DFT results

formula  space group  case  functional  result  observed
KLiTe  P4/nmm  -  PBEsol  bulk modulus 21 GPa  -
K3SrPd  P-3m1  -  r2SCAN+rVV10  crystal density 1.85 g/cm3; energy of cohesion 2.00 eV/atom; electronic density of states at the Fermi level N(E$_F$) 0.636 per eV per atom  -
zinc-blende InP  F-43m  +2% biaxial strain in the (111) plane  PBEsol  calculated minimum direct band gap 0.296 eV  unstrained InP (sphalerite, F-43m): band gap 1.35 eV (at Γ)
CsKSnClF$_3$  P2$_1$/m  -  r2SCAN+rVV10  magnetic moment 0.00 μB/atom  -
K2PbF6  P-31c  -  PBEsol  formation energy per atom -2.40 eV/atom  -
B2 PdCu  -  +1% uniaxial strain along [110]  LDA  volume 12.7 Å³/atom  unstrained PdCu (Pm-3m): volume 13.34 Å³/atom (diffraction)
HfSSe  P2/m  2D sheet, 4 layers  PBE+D3(BJ)  energy of cleavage 0.43 J m-2  -
FeRhO$_2$(OH)$_2$  P2$_1$/c  -  r2SCAN  highest magnetic moment on any atom 3.83 μB; magnetisation μ$_{0M}$ 0.00 T; E(lowest non-FM order) − E(FM) -155 meV per magnetic atom  -
NaAlSiO$_4$  P6$_3$  no spin  r2SCAN  crystal density 1.87 g/cm3; energy of cohesion 5.89 eV/atom  NaAlSiO4 (nepheline, P63): density 2.62 g/cm³
Li10Mn8Ni9Ge9  Imm2  -  r2SCAN  crystal density 6.35 g/cm3; energy relative to competing phases 5 meV per atom; energy of cohesion 3.64 eV/atom; electronic density of states at the Fermi level N(E$_F$) 0.26 per eV per atom  -
Li2ZnMo2N4  P-3m1  temperature: 300  Boltzmann equation in r2SCAN  orientation-averaged phonon thermal conductivity at 300 K from r²SCAN Boltzmann transport calculations 14.64 W m⁻¹ K⁻¹; r2SCAN phonon thermal conductivity κ$_{ph}$ in the direction of poorest heat conduction at 300 K 1.90 W m⁻¹ K⁻¹; ratio of the largest to the smallest principal lattice thermal conductivity at 300 K calculated with r2SCAN 11.1; mean fractional phonon linewidth ⟨Γ/ω⟩ at T = 300 K from r²SCAN 1.0 %; coherence fraction κ$_C$/(κ$_P$ + κ$_C$) at 300 K from r2SCAN BTE calculations 1 %  -
MgGeN$_2$  R$\bar{3}$m  +0.8% uniaxial strain along [0001]  PBE  volume 9.8 Å³/atom  -